Computed values

formula  space group  case  theory  remark  highest zone-center phonon frequency [cm-1]  experimental value
manganese rhodium tin oxide (MnRhSnO6)  P4_2nm, #102  -  PBEsol+U  without LO-TO splitting  748  -
magnesium cadmium telluride (Mg3CdTe4)  P-43m, #215  -  PBEsol  without LO-TO splitting  266  -
WCo5 intermetallic  P-62m, #189  lattice parameters set to CuCo5 values  EAM (force field)  without LO-TO splitting  336  -
AgCu2Al4 intermetallic  I4/mmm, #139  -  PBEsol  without LO-TO splitting  360  -
K4EuP2S8  Ibam  -  r2SCAN+rVV10  without LO-TO splitting  580  -
magnesium vanadium oxide (Mg3V2O8)  Cmce, #64  -  r2SCAN  without LO-TO splitting  926  -
scheelite ScVO4  -  (110)-plane biaxial strain: +1%  r2SCAN  without LO-TO splitting  844  unstrained ScVO4 (I41/a): highest zone-centre phonon = 826.1 cm⁻¹ (powder, Raman)
AgRhGeS4  Imma  -  r2SCAN  without LO-TO splitting  410  -
calcium silver copper silicide (CaAgCuSi2)  I-4m2, #119  3 GPa  HSE06  without LO-TO splitting  464  -
hcp Cd  -  -  PBEsol  doubtful: it relaxed to a cell whose proportions differ from the given one's by over 8%; without LO-TO splitting  116  -
K6O2IBr  P4/mmm, #123  -  r2SCAN+rVV10  without LO-TO splitting  302  -
ScZr2Zn intermetallic  I-4m2, #119  -  PET-OMAD-S (machine-learned potential)  without LO-TO splitting  232  -
Ag2PbO2  C2/c  +2.4% biaxial strain in the (010) plane, other dimensions held  r2SCAN  without LO-TO splitting  464  -
rubidium tantalum fluoride (RbTaF6)  Fm-3m, #225  +3% [111] uniaxial strain  r2SCAN  without LO-TO splitting  692  -
Ba6Se3TeS2  C2/m, #12  (001)-plane biaxial strain: -3%  PBEsol  without LO-TO splitting  191  -
GePTe3  R-3  -  vdW-DF3-opt2  without LO-TO splitting  282  -
CdBe5S4Te2  P3m1, #156  -  PBEsol  without LO-TO splitting  630  -
SrPb2Br5Cl  Cm  -  PBEsol  without LO-TO splitting  183  -
In2V2O7  C2/m  -  r2SCAN  without LO-TO splitting  789  -
silver nickel aluminum telluride (AgNi2AlTe4)  I-42m, #121  -  MACE-MPA-0 (machine-learned potential)  without LO-TO splitting  278  -
Ni3(AsO4)2  Cmce  -  r2SCAN+U  without LO-TO splitting  854  -
rubidium sodium cadmium fluoride (RbNaCdF6)  P312, #149  -  r2SCAN  doubtful: a missing or small moment may come from starting with too little spin, or none; without LO-TO splitting  456  -
Sn4TeS3  Pm, #6  -  r2SCAN+rVV10  without LO-TO splitting  280  -
AgScTe2O8  Cmmm, #65  -  r2SCAN  without LO-TO splitting  722  -
Cu4Cd2SiGeS8  Amm2  -  SevenNet-l3i5 (machine-learned potential)  without LO-TO splitting  480  -
praseodymium nickel antimonide (PrNiSb2)  P4/nmm, #129  -  r2SCAN  has imaginary modes; without LO-TO splitting  207  -
Ag2AsS3  Imm2, #44  -  optB88-vdW  without LO-TO splitting  341  -
HfAuAgZn intermetallic  F-43m, #216  lattice parameters set to HfAuCuZn values  r2SCAN  without LO-TO splitting  167  -
barium bismuth niobium oxide (Ba2BiNbO6)  C2/m, #12  +1.6% [001] uniaxial strain  PBEsol  without LO-TO splitting  731  -
TiNbVW  F-43m  +1.5% biaxial strain in the (001) plane, other dimensions held  r2SCAN  without LO-TO splitting  226  -
VCu7 intermetallic  Fm-3m, #225  -  MACE-MPA-0 (machine-learned potential)  without LO-TO splitting  248  -
C10H6O6  C2/c, #15  6 GPa  rVV10  without LO-TO splitting  3287  -